## Rb6MoN4 (space group P6_3mc)
HSE results
theoretical band gap: 1.32 eV

## rhombohedral tin telluride
HSE results
theoretical band gap: 0.29 eV
lab value: SnTe (phase not stated): band gap 0.3 eV (4 K, approximate)

## RbSbTe2 (space group P6_3/mmc)
HSE results
theoretical band gap: 1.12 eV

## CsNaS (space group P2_13)
HSE results
theoretical band gap: 3.09 eV

## CaH2 (space group Fm-3m)
LDA results
theoretical band gap: 0.00 eV

## YBr3 (space group R-3)
an optimally tuned hybrid with spin-orbit coupling results
theoretical band gap: 6.72 eV

## 2H-CuAlO2 (space group P63/mmc)
HSE results
theoretical band gap: 3.50 eV

## BaZn (space group Pm-3m)
rSCAN results
theoretical band gap: 0.00 eV

## lonsdaleite (carbon), (0001) in-plane biaxial strain of -1%
LDA results
theoretical band gap: 2.97 eV
lab value: C (diamond, Fd-3m): band gap 5.45 eV (undoped)

## Ga12P10Se2S (space group Cm)
HSE results
theoretical band gap: 2.02 eV

## CrB-type niobium monoboride, under uniaxial strain of +1% in the [010] direction, other dimensions fixed
GGA-PBE results
theoretical band gap: 0.00 eV
lab value: unstrained NbB (Cmcm): band gap 0 eV (a metal, no gap)

## SnGe2N4 (space group P2_1/m)
HSE06+D3(BJ)-ATM results
theoretical band gap: 2.59 eV

## BaBeO2 (space group I-42d)
HSE results
theoretical band gap: 5.11 eV

## aluminum oxychloride (AlOCl) (space group Pmmn)
HSE results
theoretical band gap: 7.42 eV

## rubidium germanium iodide (RbGeI3) (space group P2_12_12_1)
HSE results
theoretical band gap: 2.80 eV

## Cs2LiYF6 (space group Fm-3m)
DD-r2SCANH with spin-orbit coupling results
theoretical band gap: 12.55 eV

## Ba2BiNbN2 (space group C2/m), without spin polarization
r2SCAN+rVV10 results
theoretical band gap: 0.94 eV

## ordered AlAs0.5Sb0.5 (space group P-4m2), P222 atomic arrangement
HSE06@PBE results
theoretical band gap: 1.32 eV

## BeNiF6 (space group P1)
r2SCAN+rVV10 results
theoretical band gap: 1.36 eV

## LuTl3 (space group Pm-3m), on the lattice of LuIn3
PW91 results
theoretical band gap: 0.00 eV

## Tl2CdO2 (space group I4/mmm)
HSE results
theoretical band gap: 1.13 eV

## lanthanum titanium oxynitride (LaTiO2N) (space group Ima2)
HSE results
theoretical band gap: 2.26 eV

## CaRhGe (space group Pnma)
r²SCAN results
theoretical band gap: 0.00 eV

## lithium calcium germanate (Li2CaGeO4) (space group I-42m)
HSE06@PBE results
theoretical band gap: 6.12 eV

## PdAg2Sn (space group Fm-3m)
GGA-PBEsol results
theoretical band gap: 0.00 eV

## adamite (Zn2(AsO4)(OH))
G0W0 with spin-orbit coupling results
theoretical band gap: 5.14 eV

## YThTeBr5 (space group Pm)
rev-vdW-DF2 results
theoretical band gap: 1.75 eV

## AgCu2TaTe4 (space group P-42m)
HSE results
theoretical band gap: 1.67 eV

## MoO3·2H2O (space group P2_1)
HSE results
theoretical band gap: 3.56 eV

## BaCd2As2 (space group C2/m)
HSE06@PBE results
theoretical band gap: 0.91 eV
lab value: BaCd2As2 (P-3m1): band gap 0.73 eV (powder, photoluminescence)

## TbCd3 (space group Cmcm)
GGA-PBE results
remark: 4f levels left out
theoretical band gap: 0.00 eV

## half-Heusler NbFeBi (space group F-43m)
GW (G0W0 from PBE) results
theoretical band gap: 0.44 eV